Simulation summary

r2SCAN with HSE06 band edges gives W on Sb's site in wurtzite-derived Mg2SbN3 (Cmc21) (in equilibrium with the phases into which the crystal would decompose) (remark: further charges may be stable) a defect formation energy at the valence band maximum (q = 0) of 1.90 eV and a defect formation energy at the valence band maximum (q = -1) of 5.27 eV.
DFT-PBEsol predicts that CN5Ti4V2 (P3m1) has a volume per atom of 9 Å3/atom.
DD-RSH-CAM gives a tin atom occupying an indium lattice site in Ba2GaInO5 (Imma) a charge-state transition level (1+/0) referenced to the VBM of 4.11 eV and a charge-state transition level (1+/0) under the CBM of 0.01 eV.
DFT-r2SCAN predicts that Hf2InRu (P4/mmm) has a N(EF) with SOC of 0.68 per eV per atom.
PBE0 predicts that ordered Zr0.5Ti0.5O2 (Pmmm) (-1.2% [010] uniaxial strain) has a calculated minimum direct band gap of 4.190 eV. Measurements on unstrained Zr0.5Ti0.5O2 (alloy, Pbcn) find a band gap of 3.65 eV (diffuse reflectance at room temperature).
DFT-r2SCAN gives RuTa6V5 (Immm) a minimum tantalum–vanadium bond distance d_min of 2.72 Å and a minimum tantalum–ruthenium bond distance d_min of 2.73 Å.
r2SCAN+rVV10 with HSE06 band edges gives a rhombohedral YOF(0001)/rhombohedral NaInS2(10-11) stack a barrier height for holes going from YOF to NaInS2 of -1.44 eV and a barrier height for electrons going from NaInS2 to YOF of 2.41 eV.
DFT-r2SCAN predicts that CoFeSnV (F-43m) has an ε2 at 3 eV excluding the intraband (Drude) term of 19 and an ε2 at 5 eV excluding the intraband (Drude) term of 8.5.
r2SCAN+rVV10 with HSE06 band edges gives a gallium vacancy in AlGaTe3 (Cc) a FWHM at 300 K of the luminescence from electron capture by a centre of charge 0 of 0.34 eV.
PET-MAD-S 1.6 (machine-learned potential) gives Mo4TaTiW2 (P4/mmm) (remark: without LO-TO splitting) a top zone-centre optical mode of 255 cm⁻¹.
DD-r2SCANH with spin-orbit coupling gives LaYO3 (R3c) a calculated band gap of 6.7 eV.
r2SCAN+U predicts that CrLi2O4V (C2/m) has an energy above hull (E_hull) of 2 meV per atom and a mass per unit volume of 4.24 g/cc.
DFT-HSE06 predicts that InLuSr2Te4 (P2/m) (in the unit cell of Sr2LaInTe4) has a calculated band gap of 0.7 eV.
DFT-r2SCAN gives the (0001) surface of delafossite CuAlO2 (R-3m) an adsorption energy of intact H2 (r²SCAN) of -0.94 eV.
DFT-r2SCAN gives Ba2IrO6Ti (Fm-3m) a minimum titanium–oxygen bond distance d_min of 1.98 Å, a minimum iridium–oxygen bond distance d_min of 2.02 Å and a minimum barium–oxygen bond distance d_min of 2.83 Å.
DFT-r2SCAN predicts that Cd2HgS3 (I4/mmm) has a lattice parameter a of 3.862 Å, a cell parameter along the c axis of 16.62 Å, a mass per unit volume of 6.989 g/cc and a mean nearest-neighbour distance of 2.731 Å.
DFT-r2SCAN gives D022 ZrAl3 (I4/mmm) an ωp of 4.76 eV, an rms electron group velocity at EF of 6.95 ×10⁵ m/s, an interconnect figure of merit ρλ of 15.7 ×10⁻¹⁶ Ω m², a lowest free-carrier plasma energy of 4.51 eV, a largest principal plasma frequency of 4.88 eV and a product of bulk resistivity and mean free path (ρ0λ) along the optimal axis of 15.4 ×10⁻¹⁶ Ω m².
r2SCAN+D3 gives Dy2S3 (Pnma) a formation energy per atom of -2.4 eV per atom.
DFT-HSE06 predicts that Ce2N2Te (I4/mmm) has a calculated band gap of 1.4 eV.
r2SCAN+rVV10 predicts that PmBr2F (R3m) has a basal-plane hole effective mass of 2.9 mₑ and a hole effective mass along the c axis of 0.50 mₑ.
DFT-r2SCAN gives La2Pt2Au3 (C2/m) a second-order elastic constant C46 of 6.0 GPa.
DFT-r2SCAN predicts that Ga2GeRh (Cmcm) has a zz component of the Ge electric-field-gradient tensor in its principal axis system of 19.5 ×10²¹ V/m², an EFG asymmetry (Ge) of 0.66, an absolute value of the nuclear quadrupole coupling constant of germanium of 92.3 MHz and a maximum germanium nuclear quadrupole resonance (NQR) frequency of 14.8 MHz.
DFT-r2SCAN predicts that YScPdAu (Amm2) has a zz component of the Y electric-field-gradient tensor in its principal axis system of -2.24 ×10²¹ V/m², an EFG asymmetry (Y) of 0.07, a zz component of the Sc electric-field-gradient tensor in its principal axis system of 0.34 ×10²¹ V/m², an EFG asymmetry (Sc) of 0.87, an absolute value of the nuclear quadrupole coupling constant of scandium of 1.82 MHz and a maximum scandium nuclear quadrupole resonance (NQR) frequency of 0.357 MHz.
DFT-r2SCAN predicts that CaO13Si3Y4 (P6_3) has an average Bader volume of Ca of 11.4 Å3, an average Bader volume of Y of 12.5 Å3, an average Bader volume of Si of 2.7 Å3 and an average Bader volume of O of 14.4 Å3.
r2SCAN+rVV10 gives As2F18PbXe3 (C2/m) a calculated band gap of 3.3 eV.
r2SCAN+U gives AsO5W (C2/c) (remark: Some of its fitted couplings may be false, so none of these values can be relied on) an average spin moment per W atom including induced moments of 1 μ_B.
the Boltzmann equation for a metal (on r2SCAN's electron-phonon coupling, with PBEsol's spin-orbit correction) gives Ge2TaTi2 (P4/mbm) an electron MFP at 300 K (r²SCAN, incl. SOC correction if any) of 8.1 nm, a r2SCAN electron-phonon resistivity at 300 K, SOC-corrected where applicable of 24.73 micro-ohm cm, an electrical resistivity of a square nanowire 8 nm wide at 300 K (r2SCAN, with any SOC correction) of 36.9 micro-ohm cm, a Drude relaxation time at 300 K of 17.9 fs, a r2SCAN electrical resistivity anisotropy ratio (max/min, including any SOC correction) of 1.48 and a phonon-limited resistivity at 300 K along the most conductive direction (r2SCAN, with any spin-orbit correction) of 19.39 micro-ohm cm.
DFT-r2SCAN gives ScCoNiGa (F-43m) a d ln μ/d ln V of the magnetic moment μ of 1.23 and a bulk modulus (K) of 136 GPa.
r2SCAN with HSE06 band edges predicts that a nitrogen atom occupying an oxygen lattice site in O4SeTe (Cc) (site at 0.19 0.39 0.18, multiplicity 4, Wyckoff letter a) (remark: further charges may be stable) has an E_ZPL (electron capture, initial charge 0) of 3.30 eV, a relaxation energy E_rel (electron capture, initial charge 0) of 1.03 eV, a ⟨ħω⟩ (e⁻ capture, initial q = 0) of 50 meV, a lower-bound estimate of the Huang–Rhys parameter S for electron trapping in charge state 0 of 20.5, a classical NMP barrier (e⁻ capture, initial charge state 0) of 1.25 eV and a luminescence band maximum for radiative capture of an electron by the defect with charge 0 of 2.27 eV.
DFT-r2SCAN predicts that AuSc4Se2Te (P2/m) has a N_5d(EF) of Au in states/(eV·Au atom) of 0.060, a N_3d(EF) of Sc in states/(eV·Sc atom) of 0.92, a N_5s(EF) of Te in states/(eV·Te atom) of 0.004, a N_5p(EF) of Te in states/(eV·Te atom) of 0.077 and a N_4p(EF) of Se in states/(eV·Se atom) of 0.063.
DFT-r2SCAN predicts that Ag4LaMg5 (P4/mmm) has a L* value of 89, an a* of 0.00, a b* value of -3 and a colour coordinate C* (CIELAB) of 3.
DFT-r2SCAN predicts that GeLaTi (I4/mmm) has a formation energy per atom of -0.7 eV per atom.